Calculated properties

crystal & space group & experiment & method & volume [Å³ per atom] \\
\hline
C15 LaRh₂ & - & volume 18.63 Å³/atom (diffraction) & DFT (r2SCAN) & 18.7 \\
potassium sulphide (K₂S) & Pnma & K2S (Fm-3m): volume 33.65 Å³/atom (diffraction) & r²SCAN+rVV10 & 29.8 \\
KNi₃P₂ & P3̄m1 & - & DFT (r2SCAN) & 15.9 \\
stannite CZGS & I4̄2m & - & optB88-vdW & 19.4 \\